Compound  Space group  expt.  Theory  Theoretical SOC-corrected minimum direct gap [eV]
Cs5HI4  I4  -  r²SCAN+rVV10  3.58
Li6WO6  R-3  -  r2SCAN  3.87
WSb2O6  Aea2  WSb2O6 (P-1): band gap = 2.38 eV (nanostructure, UV-vis absorption edge of a suspension)  r2SCAN  2.02
Cs2TlInBr6  P2_1/c  -  r²SCAN+rVV10  2.63
C22H18F4I2N2S2  P-1  -  r²SCAN+rVV10  2.71
CaAgSb  F-43m  -  r²SCAN+rVV10  0.52
PoCl3F  C2/m  -  r²SCAN+rVV10  2.50
PbGaTaO5  C2/c  -  r2SCAN  3.20
LiInSnO4  Imma  -  r2SCAN  2.89